DFT results

At the r2SCAN meta-GGA level, TlV₂O₄(IO₃)₃ (space group Ima2) shows a theoretical direct band gap with SOC of 1.81 eV. According to r2SCAN+rVV10, rubidium protactinium tin telluride (Rb₃PaSn₂Te₆) (space group C2/m) has a theoretical direct band gap with SOC of 0.85 eV. Experimentally, WSeS (alloy, P63/mmc) has an optical gap of 1.77 eV (1 layer, micro-photoluminescence peak). According to r2SCAN+rVV10, tungsten sulfoselenide (space group P3̄m1) has a theoretical direct band gap with SOC of 1.57 eV. According to r2SCAN meta-GGA, lanthanum copper tin selenide (LaCuSnSe₃) (space group Pnma) has a theoretical direct band gap with SOC of 1.05 eV. At the r2SCAN meta-GGA level, Sn(AsO₄)F (space group Pnma) shows a theoretical direct band gap with SOC of 3.01 eV. According to r2SCAN meta-GGA, cesium thallium magnesium fluoride (Cs₂TlMg₂F₇) (space group I4/mmm) has a theoretical direct band gap with SOC of 5.06 eV. According to r2SCAN+rVV10, Bi₂InS₄F (space group C2/m) has a theoretical direct band gap with SOC of 1.43 eV. At the r2SCAN meta-GGA level, tungsten iron silicide (WFeSi) (space group F4̄3m) shows a theoretical direct band gap with SOC of 0.88 eV.